- NbZrSr$_2$O$_6$ (P4/mmm): r2SCAN meta-GGA max. atomic-sphere spin moment m$_s$ 0.27 Bohr magnetons
- Cu$_2$CoAs$_2$O$_8$ (P$\bar{1}$): r2SCAN+U max. atomic-sphere spin moment m$_s$ 2.55 Bohr magnetons
- FeNbGe (Amm2): r2SCAN meta-GGA max. atomic-sphere spin moment m$_s$ 2.47 Bohr magnetons
- ZnSrRbF$_6$ (Imma): r2SCAN meta-GGA max. atomic-sphere spin moment m$_s$ 0.28 Bohr magnetons, mean spin-splitting energy over the uppermost 1 eV of the occupied bands 0.010 eV, splitting between spin-up and spin-down bands averaged over the bottom 1 eV of empty states 0.014 eV, energy by which the best altermagnetic configuration is favored over the best non-altermagnetic one 0.5 meV per magnetic atom
- Mn2Ni3P (R-3m): r2SCAN meta-GGA max. atomic-sphere spin moment m$_s$ 3.87 Bohr magnetons
- NpAcN$_3$ (R$\bar{3}$c): r2SCAN meta-GGA max. atomic-sphere spin moment m$_s$ 1.24 Bohr magnetons, mean spin-splitting energy over the uppermost 1 eV of the occupied bands 0.022 eV, splitting between spin-up and spin-down bands averaged over the bottom 1 eV of empty states 0.020 eV, energy by which the best altermagnetic configuration is favored over the best non-altermagnetic one 17 meV per magnetic atom
- Fr2NiF5 (P4/mmm): r2SCAN+U max. atomic-sphere spin moment m$_s$ 0.92 Bohr magnetons
- dwornikite (NiSO$_4$·H$_2$O): r2SCAN+U max. atomic-sphere spin moment m$_s$ 1.73 Bohr magnetons, energy by which the best altermagnetic configuration is favored over the best non-altermagnetic one -1.5 meV per magnetic atom
- CoFeZrGe$_2$ (I$\bar{4}$m2): r2SCAN meta-GGA max. atomic-sphere spin moment m$_s$ 2.75 Bohr magnetons
- CoCuSrF$_6$ (C2): r2SCAN+U max. atomic-sphere spin moment m$_s$ 2.63 Bohr magnetons
- BiCo$_2$Sc$_5$ (I4/mcm): r2SCAN meta-GGA max. atomic-sphere spin moment m$_s$ 0.90 Bohr magnetons
- PtRhCrV (I$\bar{4}$m2): r2SCAN meta-GGA max. atomic-sphere spin moment m$_s$ 2.82 Bohr magnetons
- alpha-FeSO4 (Cmcm): r2SCAN+U max. atomic-sphere spin moment m$_s$ 3.46 Bohr magnetons [expt.: ordered moment 4.1 μB (orthorhombic, for Fe, 4.2 K)]
- FeRbF$_3$ (Cmmm): r2SCAN+U max. atomic-sphere spin moment m$_s$ 3.49 Bohr magnetons [expt.: FeRbF3 (Pm-3m): ordered moment 4.6 μB (for Fe)]
- AmAtF (P4/nmm): r2SCAN+rVV10 max. atomic-sphere spin moment m$_s$ 6.30 Bohr magnetons
- NpScRb$_2$Te$_4$ (P2/m): r2SCAN+rVV10 max. atomic-sphere spin moment m$_s$ 3.82 Bohr magnetons
- tetragonal MoFeO₄F (P4/nmm, tetragonal): r2SCAN+U max. atomic-sphere spin moment m$_s$ 4.04 Bohr magnetons
- MnGe (manganese monogermanide) (P2$_1$3): r2SCAN meta-GGA max. atomic-sphere spin moment m$_s$ 3.19 Bohr magnetons, energy by which the best altermagnetic configuration is favored over the best non-altermagnetic one -82 meV per magnetic atom [expt.: ordered moment 1.81 μB (for Mn, in a model of a helix of constant moment, at 1.8 K, by neutron diffraction, on a powder)]
- Ga$_2$FeZr$_3$Hf$_3$ (P$\bar{6}$2m): r2SCAN meta-GGA max. atomic-sphere spin moment m$_s$ 1.36 Bohr magnetons
- Ir$_9$CoTi$_2$ (P4/mmm): r2SCAN meta-GGA max. atomic-sphere spin moment m$_s$ 2.16 Bohr magnetons
- Co$_5$MgSc$_{12}$ (Immm): r2SCAN meta-GGA max. atomic-sphere spin moment m$_s$ 1.33 Bohr magnetons
- AuPdV (I4mm): r2SCAN meta-GGA max. atomic-sphere spin moment m$_s$ 1.79 Bohr magnetons
- TiCrIrGa (F-43m): r2SCAN meta-GGA max. atomic-sphere spin moment m$_s$ 3.13 Bohr magnetons
- Zr2Co2Au (P4/mbm): r2SCAN meta-GGA max. atomic-sphere spin moment m$_s$ 1.27 Bohr magnetons, mean spin-splitting energy over the uppermost 1 eV of the occupied bands 0.068 eV, splitting between spin-up and spin-down bands averaged over the bottom 1 eV of empty states 0.067 eV, maximum spin polarisation of the current 48 %, energy by which the best altermagnetic configuration is favored over the best non-altermagnetic one 13 meV per magnetic atom
- ZrTi2Cu2Zn2 (C2/m): r2SCAN meta-GGA max. atomic-sphere spin moment m$_s$ 0.68 Bohr magnetons
- PdCaF$_4$ (P2$_1$/c): r2SCAN meta-GGA max. atomic-sphere spin moment m$_s$ 1.39 Bohr magnetons, mean spin-splitting energy over the uppermost 1 eV of the occupied bands 0.023 eV, splitting between spin-up and spin-down bands averaged over the bottom 1 eV of empty states 0.009 eV, energy by which the best altermagnetic configuration is favored over the best non-altermagnetic one 0.0 meV per magnetic atom
- Ba3Cu2O6 (I4/mmm): r2SCAN meta-GGA max. atomic-sphere spin moment m$_s$ 0.67 Bohr magnetons
- Cu$_7$BiO$_{12}$ (Im$\bar{3}$): r2SCAN meta-GGA max. atomic-sphere spin moment m$_s$ 0.76 Bohr magnetons, energy by which the best altermagnetic configuration is favored over the best non-altermagnetic one -66 meV per magnetic atom
- Np$_3$Tl$_4$NaO$_{12}$ (I4/mmm): r2SCAN+U max. atomic-sphere spin moment m$_s$ 0.91 Bohr magnetons, mean spin-splitting energy over the uppermost 1 eV of the occupied bands 0.024 eV, splitting between spin-up and spin-down bands averaged over the bottom 1 eV of empty states 0.017 eV, energy by which the best altermagnetic configuration is favored over the best non-altermagnetic one 0.0 meV per magnetic atom
- Zn$_2$Pt$_8$Cr (C2/m): r2SCAN meta-GGA max. atomic-sphere spin moment m$_s$ 3.16 Bohr magnetons
- Ta2Co3Zn2 (R-3m): r2SCAN meta-GGA max. atomic-sphere spin moment m$_s$ 1.38 Bohr magnetons
- Au$_2$PuSi$_2$ (I4/mmm): r2SCAN meta-GGA max. atomic-sphere spin moment m$_s$ 5.13 Bohr magnetons